Calculated properties

formula, space group, observed, theory, remark, formation energy [eV/atom]
CaMg2Ge, P4/nmm, -, r²SCAN, -, -0.40
CaCu3Mn2Ru2O12, C2/m, -, r2SCAN+U, -, -1.54
La2Ni2Zn, Cmmm, -, r²SCAN, -, -0.31
CaMg5Bi4, P-3m1, -, r2SCAN+rVV10, -, -0.50
Ir6Zn3Zr2Al, Immm, -, r²SCAN, -, -0.72
LiPd(IO3)4, P-1, -, r2SCAN+rVV10, -, -0.54
Ag6Pd2Sn3Sb, Pmm2, -, vdW-DF-cx, doubtful: it includes the strain energy of another functional's geometry, 0.19
YH2Br, P-3m1, -, r2SCAN+rVV10, -, -1.26
C28H26N4S4, P-1, -, r2SCAN+rVV10, -, 0.04
antifluorite Li2S, -, formation enthalpy = -441.4 kJ/mol (298 K), r2SCAN+rVV10, -, -1.51
Ba6Hf4O13, P4/mmm, -, r²SCAN, -, -3.41
CaIn2PbI6, R3, -, PET-OMat-S (machine-learned potential), -, -0.98